[r²SCAN] Ag2GeO3(011) slab (#19), terminated by half a layer of Ag over Ag, from the bulk band edges: surface electron affinity χ = 5.2 eV
[r²SCAN] BaCu2SnS4(0001) slab (#152), terminated by half a layer of Ba over S, from the bulk band edges: surface electron affinity χ = 2.7 eV [measured: BaCu2SnS4 (P3121): surface electron affinity 3.28 eV (film, UPS and inverse photoemission)]
[r²SCAN] DyPtSb (F-43m), (311) surface, ending in Pt over Sb, from the bulk band edges (remark: 4f levels left out): surface electron affinity χ = 4.0 eV
[HSE] La2CF2(01-12) slab (#164), terminated by LaF over C, from the bulk band edges: surface electron affinity χ = 1.6 eV
[HSE] BaNb2O6 (C2221), (001) surface, ending in half a plane of Ba2O2 over 3 O, from the bulk band edges: surface electron affinity χ = 2.1 eV
[HSE] Ag2ZnF5(001) slab (#9), terminated by F over Ag, from the bulk band edges: surface electron affinity χ = 7.4 eV
[r²SCAN] paralstonite Ba0.5Ca0.5CO3(11-22) slab, terminated by O over 2 O, O, O and CaC, from the bulk band edges: surface electron affinity χ = 1.2 eV
[HSE] AgZnPS4(010) slab (#33), terminated by ZnS over S, from the bulk band edges: surface electron affinity χ = 3.4 eV
[HSE] ordered Ba0.2Sr0.8O(010) slab (#12), terminated by BaSr4O5 over BaSr4O5, from the bulk band edges: surface electron affinity χ = -0.1 eV
[r²SCAN] Sr3TiO5(111) slab (#140), terminated by half a layer of Sr2Ti2 over SrO3, from the bulk band edges: surface electron affinity χ = -0.6 eV
[r²SCAN] Ba2InNbO6(111) slab (#225), terminated by half a layer of In over BaO3, from the bulk band edges: surface electron affinity χ = 0.4 eV
[HSE] ordered Mg0.4Cd0.2Zn0.4Se(100) slab (#44), film 6.2 angstroms in thickness: surface electron affinity χ = 3.4 eV
[r²SCAN+rVV10] HgZnTe2 (I-42d), (001) surface, ending in Zn (out of HgZn) over 2 Te, from the bulk band edges: surface electron affinity χ = 4.5 eV
[HSE] La2NiScO6 (P21/c), (010) surface, ending in O over O and La2NiScO2, from the bulk band edges: surface electron affinity χ = 4.2 eV
[TASK] YAgSe2(001) slab (#113), film 12.8 angstroms in thickness: surface electron affinity χ = 2.8 eV
[r²SCAN] MoO3(010) slab (#7), terminated by O over MoO, from the bulk band edges: surface electron affinity χ = 6.1 eV [measured: MoO3 (Pnma): surface electron affinity 6.4 eV]